{"formula": "CsBaNp₂O₇", "sg": "P4/mmm", "xc": "r2SCAN shifted to the HSE06 gap", "ordinary index no at 589 nm (E ⊥ c)": 2.49, "refractive index at 589 nm for light polarized along c": 2.10}
{"formula": "Y3In5S12", "sg": "P21/m", "xc": "DFT-r2SCAN", "ratio of bulk modulus to shear modulus": 2.41, "longitudinal elastic wave velocity (vl) [km/s]": 4.71, "shear-wave speed cs [km/s]": 2.43, "vm [km/s]": 2.73, "Debye temp. [K]": 287, "minimum lattice contribution to the thermal conductivity [W/(m K)]": 0.67}
{"formula": "CuTe", "sg": "Fm3̄m", "xc": "r2SCAN+rVV10", "total magnetic moment per atom [μB/atom]": 0.00}
{"formula": "RbAcTiS4", "sg": "P21/m", "xc": "r2SCAN+rVV10", "closest Ti–S contact distance [Å]": 2.24, "closest Ac–S contact distance [Å]": 2.99, "closest Rb–S contact distance [Å]": 3.38}
{"formula": "ScZr", "sg": "Cmcm", "xc": "DFT-r2SCAN", "Zr–Zr nearest-neighbor distance [Å]": 2.82, "closest Sc–Zr contact distance [Å]": 3.17}
{"formula": "Tl₂S", "sg": "P31m", "xc": "DFT-r2SCAN", "average volume per atom [Å3/atom]": 30.6, "observed": "Tl2S (R3): volume = 28.71 Å³/atom (diffraction)"}
{"formula": "La₂Mg₂Sb₃", "sg": "C2/m", "xc": "r2SCAN+rVV10", "La 5d PDOS at EF (states/eV/La atom)": 1.47, "La 4f PDOS at EF (states/eV/La atom)": 0.094, "Sb 5s PDOS at EF (states/eV/Sb atom)": 0.012, "Sb 5p PDOS at EF (states/eV/Sb atom)": 0.12}
{"formula": "ordered CdTe₀.₇₅Se₀.₂₅", "sg": "P4̄3m", "case": "point defect In_Cd, under the most favorable growth conditions for the defect", "xc": "r2SCAN+rVV10 with HSE06 band edges", "E_f(q = +1, EF = E_VBM) [eV]": -0.85, "E_f(q = 0, EF = E_VBM) [eV]": 0.58, "E_f(q = -1, EF = E_VBM) [eV]": 2.71}
{"formula": "C₁₅H₁₆Cl₄S₂Sn", "sg": "C2/c", "xc": "r2SCAN+rVV10", "splitting of the top two valence bands [eV]": 0.18}
{"formula": "GeO₂", "sg": "C2/m", "xc": "DFT-r2SCAN", "total magnetic moment per atom [μB/atom]": 0.00}
{"formula": "KCrC₄H₄O₁₀", "sg": "C2/m", "case": "neutral point defect V_H, cell size N_atoms = 40", "xc": "DFT-r2SCAN", "total spin moment per cell [μB]": 5.001, "largest on-site spin moment [μB]": 2.835}
{"formula": "Ba₂CaSnTe₄", "sg": "P2/m", "xc": "AM05", "average volume per atom [Å3/atom]": 37.0}
{"formula": "SrInAlF₆", "sg": "P312", "xc": "r2SCAN + SOC", "valence-band spin splitting [meV]": 2, "conduction-electron spin splitting [meV]": 5, "conduction-band spin-splitting coefficient α [eV Å]": 0.12}
{"formula": "ZnBeSi₂N₄", "sg": "I4̄", "case": "(110) facet, top layer N, then BeSi, from the bulk band edges", "xc": "DFT-r2SCAN", "surface EA [eV]": 3.06}
{"formula": "NiInSn", "sg": "Ima2", "xc": "DFT-r2SCAN", "remark": "without LO-TO splitting", "highest-frequency Γ mode without LO–TO splitting [1/cm]": 194}
{"formula": "Y6WO12", "sg": "R-3", "case": "interstitial O, in the growth that favours it most", "xc": "r2SCAN with HSE06 band edges", "E_f(q = +2, EF = E_VBM) [eV]": 0.72, "E_f(q = +1, EF = E_VBM) [eV]": 1.34, "E_f(q = 0, EF = E_VBM) [eV]": 2.48, "E_f(q = -1, EF = E_VBM) [eV]": 4.75, "E_f(q = -2, EF = E_VBM) [eV]": 6.13}
{"formula": "C₁₃H₁₀Cl₂N₂PtS", "sg": "P1̄", "xc": "r2SCAN+rVV10", "binding energy per atom relative to free atoms (SOC included) [eV/atom]": 4.99}
{"formula": "Pd2Cu5Au", "sg": "I4/mmm", "xc": "DFT-r2SCAN", "electronic density of states N(EF) with SO coupling [per eV per atom]": 0.29}
{"formula": "CuAl2 on ZnO(0001)", "xc": "r2SCAN with HSE06 band edges", "remark": "this method failed its lab check", "electron injection barrier [eV]": -0.64, "hole injection barrier [eV]": 3.14}
{"formula": "Ir₂Pd", "sg": "P3̄m1", "xc": "DFT-r2SCAN", "bulk modulus B0 [GPa]": 303}
{"formula": "KBaBiUO₇", "sg": "P2₁/m", "xc": "DFT-r2SCAN", "κL along a at 300 K (BTE, r2SCAN) [W/(m K)]": 1.58, "b-axis lattice thermal conductivity at 300 K from the Boltzmann transport equation with r2SCAN [W/(m K)]": 1.53, "lattice thermal conductivity along the c axis at 300 K (BTE, r2SCAN) [W/(m K)]": 1.35, "phonon mean-free-path at a normalised accumulated thermal conductivity of 0.5 at 300 K (Peierls–Boltzmann equation, r²SCAN) [nm]": 4.3, "mean κ_lat at 300 K with no phonon–isotope scattering (r2SCAN phonon BTE) [W/(m K)]": 1.48, "four-phonon contribution to the total scattering rate of heat-carrying phonons at 300 K (BTE, r2SCAN) [%]": 14.8}
{"formula": "K₂LiCuCl₆", "sg": "P2₁/c", "xc": "r2SCAN+rVV10 shifted to the HSE06 gap", "refractive index along the b axis at 589 nm": 3.53, "589 nm refractive index along an indicatrix axis inclined at 22° to a": 2.10, "refractive index at 589 nm at 13° to the c axis": 4.64}
{"formula": "ordered Sc₀.₇₅Ga₀.₂₅N", "sg": "I4/mmm", "xc": "DFT-HSE06", "computed electronic band gap [eV]": 1.62}
{"formula": "SrAg₆F₈", "sg": "R3̄", "case": "-1.5% [11̄00] uniaxial strain", "xc": "RS-DDH", "computed electronic band gap [eV]": 3.26}